Simulation summary

Within r²SCAN, the (1 1 0) surface plane of monoclinic In₃Se₄ [C2/m, monoclinic] (film 7.6 angstroms in thickness) is found to have a work function of 4.40 eV.
trigonal Cd₂GeBr₆ [P3̄1m, trigonal] was studied in HSE06, where its calculated band gap equals 3.29 eV.
Lu2Si2O7 [P21/c] was studied in r²SCAN, where its strongest infrared line equals 912 cm-1, its strongest infrared line's intensity equals 2130 km/mol, its total infrared intensity equals 8905 km/mol and its highest polar longitudinal frequency equals 1177 cm-1.
Within r²SCAN, La3Rh4Al2 [C2/m] is found to have an elastic constant (C11) of 120 GPa, an elastic constant (C12) of 79.1 GPa, an elastic constant (C13) of 82.8 GPa, an elastic constant (C22) of 144 GPa, an elastic constant (C23) of 78.8 GPa and an elastic constant (C33) of 126 GPa.
Within r²SCAN, monoclinic BiSiF₇ [P2₁, monoclinic] (remark: signs depend on the cell's orientation) is found to have an ions' part of the Pockels coefficient (r22) of -2.15 pm/V, an ions' part of the Pockels coefficient (r12) of -1.46 pm/V, an ions' part of the Pockels coefficient (r61) of -0.87 pm/V, an ions' part of the Pockels coefficient (r43) of -0.97 pm/V, an ions' part of the Pockels coefficient (r32) of -0.48 pm/V and an ions' part of the Pockels coefficient (r63) of -0.26 pm/V.
Within HSE06, the (1 0 0) surface plane of triclinic silver pyrosulfate [P1̄, triclinic] (outermost layer O, subsurface O, O and 2 Ag, from the bulk band edges) is found to have a surface electron affinity of 3.50 eV.
Within r²SCAN shifted to the HSE06 gap, triclinic KHg₂PdF₈ [P1̄, triclinic] is found to have an onset of direct absorption at 1 per μm of 3.34 eV, a calculated onset above band gap of 0.06 eV, an onset of direct absorption at 10 per μm of 4.69 eV, a direct absorption at 589 nm of 0.00 per μm and an efficiency of an ideal solar cell 0.5 μm thick by direct absorption of 1.1 %.
Ca2AlBiO6 [I4/m] was studied in SevenNet-0 (machine-learned potential), where its volume equals 12.2 Å³ per atom.
Within r²SCAN, orthorhombic Ta₂Nb₃Fe [Cmmm, orthorhombic] is found to have a sizes of spin moments (with spin-orbit coupling, Fe) of 1.99 μB.
Within HSE06, the (1 0 0) surface plane of tetragonal CaRhGa₃ [I4mm, tetragonal] (film 6.3 angstroms in thickness) is found to have a calculated band gap of 0.00 eV.
Within r²SCAN+U+rVV10, tetragonal Rb₂WBr₂F₄ [I4/mmm, tetragonal] is found to have a distance to the next valence band of its spin of 0.00 eV.
Within r²SCAN, tetragonal ScZr₂Al [I4/mmm, tetragonal] is found to have a states at the Fermi level per eV per atom of its element (Sc 3d) of 0.58, a states at the Fermi level per eV per atom of its element (Zr 4d) of 1.05 and a states at the Fermi level per eV per atom of its element (Al 3p) of 0.31.
Within r²SCAN+rVV10, rhombohedral Y₂SbTe [R3m, rhombohedral] is found to have a permittivity at 633 nm (ε1) of 6.3 and a permittivity at 633 nm (ε2) of 5.9.
Within r²SCAN, Ba2AuZn3Sn4 [P-4m2] is found to have a nearest neighbours (Zn–Sn) of 2.68 Å, a nearest neighbours (Au–Sn) of 2.79 Å and a nearest neighbours (Ba–Au) of 3.62 Å.
Within r²SCAN+D3(BJ), a 2D slab of trigonal bismuth selenobromide [P3m1, trigonal] (2 layers thick) is found to have an electron effective mass of 0.28 electron masses.
Within SevenNet-0+D3(BJ) (machine-learned potential), α-nitrogen (N) (at 4.5 GPa) (remark: without LO-TO splitting) is found to have a highest zone-center phonon of 2482 cm⁻¹. Experiment gives N2 (Pa-3) at ambient pressure a highest zone-centre phonon of 2328 cm⁻¹ (Raman).